Computed values

Task: estimate the r2SCAN+rVV10 result for triclinic Cd(CH₄N₂S)₂(SCN)₂·2H₂O [P1̄].
Answer: elastic constant (C24) -1.6 GPa, elastic constant (C25) 0.3 GPa, elastic constant (C26) -1.7 GPa, elastic constant (C34) -5.4 GPa, elastic constant (C35) 1.3 GPa and elastic constant (C36) 0.7 GPa

Task: estimate the r2SCAN+rVV10 with HSE06 band edges result for a Cs-site vacancy in rhombohedral CsTmS₂ [R3̄m] (remark: further charges may be stable).
Answer: emission width at 300 K (electron capture at charge 0) 0.41 eV

Task: estimate the r2SCAN+rVV10 result for monoclinic CuP₄Se₃Cl [P2₁/c].
Answer: energy above hull 17 meV/atom, cohesive energy 3.32 eV/atom and density 3.53 g/cm³

Task: estimate the r²SCAN result for monoclinic Ca₂Rh₂Sn [C2/c].
Answer: plasma frequency 2.51 eV, rms Fermi velocity 3.60 ×10⁵ m/s, resistivity times mean free path 30.3 ×10⁻¹⁶ Ω m², lowest plasma frequency 1.87 eV, highest plasma frequency 3.38 eV and resistivity times mean free path along best axis 17.2 ×10⁻¹⁶ Ω m²

Task: estimate the SevenNet-l3i5 (machine-learned potential) result for hexagonal TaCoGe [P6₃mc].
Answer: shear modulus (Hill average) 68.96 GPa, Young's modulus (Hill average) 184.6 GPa, elastic constant C11 277.0 GPa, elastic constant C12 147.4 GPa, elastic constant C13 146.5 GPa and elastic constant C33 274.9 GPa

Task: estimate the r2SCAN+rVV10 result for Fd-3m SrPd2(100) on Fm-3m Co(100).
Answer: work of separation 2.68 J/m², shortest distance across 2.49 Å and contact potential -0.63 eV

Q: What does r2SCAN+rVV10 give for alpha-titanium nitride bromide?
A: The volume is 18.2 Å³ per atom.
In experiments on it, the volume is 18.26 Å³/atom (diffraction).

Q: What does the study of a defect in HSE06 (with r2SCAN+rVV10's lattice and size correction) give for interstitial H in Ag2HgGeTe2S2 [C2]?
A: The formation energy of interstitial H⁺ at the valence-band top, from H2 gas, by HSE06 is 0.58 eV.

Q: What does r2SCAN+rVV10 give for orthorhombic PaO₂Cl [Cmcm]?
A: The exfoliation energy is 14.4 meV/Å², the exfoliation energy is 30 meV/atom and the layer ionisation energy is 8.21 eV.

Task: estimate the HSE result for Ge on Al's site next to Hf on Al's site in alpha-Al2O3 [R-3c] (remark: shallow levels aren't counted).
Answer: highest stable charge 2 e

Task: estimate the r²SCAN result for monoclinic Ba₃Sb₂O₆ [C2/m].
Answer: electron effective mass 0.41 electron masses

Q: What does r²SCAN give for orthorhombic RuAl₃ [Cmcm]?
A: The permittivity at 633 nm (ε1) is 5.5 and the permittivity at 633 nm (ε2) is 14.

Task: estimate the r²SCAN result for monoclinic Y₂MgRh₂ [C2/c].
Answer: volume 21.0 Å³ per atom

Q: What does r²SCAN give for monoclinic Ca₂HfNbN₄ [P2/m]?
A: The field gradient Vzz (Hf) is 4.17 ×10²¹ V/m², the field gradient's asymmetry (Hf) is 0.70, the quadrupole coupling size (Hf) is 340 MHz, the highest NQR line (Hf) is 69.0 MHz, the field gradient Vzz (Nb) is 2.11 ×10²¹ V/m² and the field gradient's asymmetry (Nb) is 0.85.

Task: estimate the r2SCAN+rVV10 with HSE06 band edges result for a P6₃mc BeO (101̄0)/Pm3̄m RbCaF₃ (100) stack, lattice match 2.
Answer: valence offset (film less substrate) 1.96 eV and conduction offset (film less substrate) 2.84 eV

Q: What does r²SCAN give for triclinic CuAuF₄ [P1̄]?
A: The rms displacement at 298 K (Cu, a) is 0.121 Å, the rms displacement at 298 K (Cu, b) is 0.126 Å, the rms displacement at 298 K (Cu, c) is 0.099 Å, the rms displacement at 298 K (Au, a) is 0.113 Å, the rms displacement at 298 K (Au, b) is 0.125 Å and the rms displacement at 298 K (Au, c) is 0.095 Å.